Simulation summary

Cr3Te4 (space group C2/m)
functional: r2SCAN+rVV10
elastic constant C11: 92.6 GPa
elastic constant C12: 34.6 GPa
elastic constant C13: 31.7 GPa
elastic constant C22: 102 GPa
elastic constant C23: 42.4 GPa
elastic constant C33: 100 GPa

Mg2TiTa2O8 (space group C2/c, no. 15)
functional: r2SCAN+U
VB1–VB2 splitting in the spin channel of the VBM: 0.02 eV

CaFeP2O7 (space group P-1)
functional: r2SCAN+U
constant-volume specific heat (Cv, 298 K): 0.673 J/g·K

ScSb3Te6 (space group R-3m, no. 166)
functional: HSE06+SOC
intrinsic electrical conductivity in the a direction divided by the relaxation time at 600 K: 0.0029 ×10¹⁸ per Ω m s
intrinsic electrical conductivity in the a direction divided by the relaxation time at 900 K: 0.087 ×10¹⁸ per Ω m s
conductivity-to-relaxation-time ratio (undoped, c direction, 600 K): 0.00067 ×10¹⁸ per Ω m s
conductivity-to-relaxation-time ratio (undoped, c direction, 900 K): 0.019 ×10¹⁸ per Ω m s

LaCuGe (space group P-6m2)
functional: MACE-MPA-0 (machine-learned potential)
lowest ω_opt(Γ) (< 0 if imaginary): 92.74 cm^-1

La3Co2Ge4 (space group C2/m)
functional: DFT-r2SCAN
plasma energy: 2.01 eV
vF,rms: 2.48 ×10⁵ m/s
product of electrical resistivity ρ and carrier mean free path λ: 33.0 ×10⁻¹⁶ Ω m²
minimum plasma frequency: 1.61 eV
ωp,max: 2.23 eV
product of bulk resistivity and mean free path (ρ0λ) along the optimal axis: 27.7 ×10⁻¹⁶ Ω m²

Ti4Pt2O (space group Fd-3m)
functional: DFT-r2SCAN
DOS at the Fermi level (SOC included): 0.81 per eV per atom
E_coh with spin-orbit coupling: 6.01 eV atom⁻¹

laffittite (AgHgAsS3)
functional: DFT-r2SCAN
electron density-of-states effective mass: 0.73 m0
CB effective density of states at 300 K: 1.6e+19 cm^-3
CB1–CB2 separation: 0.85 eV
effective mass (holes): 1.4 m0
mdh*: 2.2 m0
effective density of states at the valence band edge at 300 K: 7.9e+19 cm^-3

NbWPd (space group P4/nmm, no. 129)
functional: DFT-r2SCAN
theoretical band gap including spin-orbit coupling: 0.00 eV

TiIrZnCu (space group F-43m)
functional: DFT-PBEsol
remark: without LO-TO splitting
top zone-centre optical mode: 266 cm^-1

double perovskite Ba2CoWO6
functional: r2SCANh
theoretical minimum direct band gap: 2.81 eV

HfS2 (space group Fd-3m, no. 227), O_S defect, under the most favorable growth conditions for the defect
functional: r2SCAN with HSE06 band edges
formation energy for EF in the middle of the band gap: 0.60 eV

LiLaP4O12 (space group C2/c, no. 15)
functional: DFT-r2SCAN
inverse volume compressibility: 53.7 GPa

NiInSn3 (space group C2/m, no. 12)
functional: DFT-r2SCAN
shear elastic modulus: 32.5 GPa
Young's modulus: 84.0 GPa
Poisson ratio: 0.29
ρ: 7.70 g/cm^3
inverse volume compressibility: 68.1 GPa
universal anisotropy index A^U: 0.32

Na2ScO6Br (space group R-3)
functional: DD-r2SCANH
theoretical lowest direct bandgap: 4.118 eV

CoZnGe (space group P4/nmm, no. 129)
functional: DFT-r2SCAN
mean atomic volume: 13.7 Å^3/atom

MgVO3 (space group Cmcm, no. 63)
functional: rSCAN
magnetic moment: 0.20 Bohr magnetons per atom

Cs2K2OBr2 (space group I4/mmm, no. 139)
functional: r2SCAN+rVV10
principal EFG component Vzz at the Cs site: -12.0 ×10²¹ V/m²
ηQ(Cs): 0.00
magnitude of the Cs quadrupole coupling constant: 0.996 MHz
max. NQR freq. (Cs): 0.213 MHz
principal EFG component Vzz at the K site: -8.19 ×10²¹ V/m²
ηQ(K): 0.20

AcPtAl2Ge (space group I4mm, no. 107)
functional: DFT-r2SCAN
principal EFG component Vzz at the Ac site: 11.6 ×10²¹ V/m²
ηQ(Ac): 0.00
principal EFG component Vzz at the Al site: 3.54 ×10²¹ V/m²
ηQ(Al): 0.51
magnitude of the Al quadrupole coupling constant: 12.6 MHz
max. NQR freq. (Al): 3.60 MHz

Cs2Rb2AuBr3 (space group Cmmm, no. 65)
functional: rMS-RPBEl
mean atomic volume: 52.6 Å^3/atom

CaS (space group P63/mmc, no. 194), -1% uniaxial strain parallel to [11-20]
functional: BEEF-vdW
theoretical VBM–CBM gap: 2.73 eV
measured: unstrained CaS (Fm-3m): band gap = 4.5 eV

CrSeBr (space group C2/m, no. 12)
functional: rVV10
theoretical VBM–CBM gap: 0.69 eV

InN(11-20) (P63mc)/AlNbO4(001) (C2/m) junction
functional: r2SCAN+rVV10
W_sep: 0.905 J/m²
minimum distance across the interface d_min: 2.03 Å
potential step due to the interface dipole: -0.458 eV

KCoTc2O8 (space group P-3, no. 147)
functional: DFT-HSE06
theoretical single-spin-channel band gap: 3.86 eV